First-principles data

HfNaI5 in P-1
functional: r2SCAN
volume: 42.1 Å^3/atom

PbCl2-type calcium chloride
functional: a fit to the RPA's screening (on r2SCAN's bands)
inverse screening radius: 1.35 Å⁻¹

PtLu2SrO5 in P42_12
functional: r2SCAN+rVV10
theoretical bandgap energy: 3.14 eV

lithium magnesium orthosilicate in I-4
functional: r2SCAN
mass per unit volume: 2.64 g cm⁻³
energy relative to competing phases: 23 meV/atom
E_coh: 5.39 eV per atom

In6TeS5, freestanding sheet
functional: RPBE
remark: doubtful
valence band maximum below the vacuum level: 6.18 eV

Al3Re6VTi2 in Immm
functional: r2SCAN
E_form: -0.25 eV per atom

Ag2Sc in I4/mmm
functional: PBEsol
a-axis length: 3.501 Å
unit-cell parameter c: 8.819 Å
mass per unit volume: 8.011 g cm⁻³
average nearest-neighbour interatomic distance: 2.878 Å
lab value: a = 3.519, c = 8.992 Å (MoSi2 type)

CuNa2P in Cmcm
functional: r2SCAN
mass per unit volume: 3.01 g cm⁻³
energy relative to competing phases: -37 meV/atom
E_coh: 2.83 eV per atom

La4N2Se3 in C2/c
functional: PBE
net magnetic moment μ: 0.00 μB per atom

orthorhombic ytterbium orthoaluminate
functional: HSE06
net magnetic moment μ: 0.20 μB per atom
lab value: saturation moment per atom 0.76 μB (2 K, angle-dependent magnetisation at 5 T)

LaFeMoO6 in P21/m
functional: r2SCAN+U
mass per unit volume: 5.47 g cm⁻³
energy relative to competing phases: 49 meV/atom

Ni2Ag3F7 in Amm2
functional: r2SCAN+U
theoretical minimum vertical gap between the valence and conduction bands: 1.68 eV

NaMo6Se8 in R-3
functional: r2SCAN
net magnetic moment μ: 0.00 μB per atom

NaTl4 in C2/m
functional: r2SCAN
net magnetic moment μ: 0.00 μB per atom

Cs2MnO3 in C2
functional: r2SCAN+U
remark: the magnetic order is undecided
maximum atomic magnetic moment μ_max: 2.39 Bohr magnetons
saturation magnetic polarisation Js: 0.26 T
energy gain of the FM state over the most stable alternative spin configuration: 0.0 meV per magnetic atom

rock-salt BaTe in Fm-3m, +2% biaxial strain in the (001) plane
functional: r2SCAN
volume: 45.6 Å^3/atom
lab value: unstrained BaTe (Fm-3m): volume 42.62 Å³/atom (diffraction)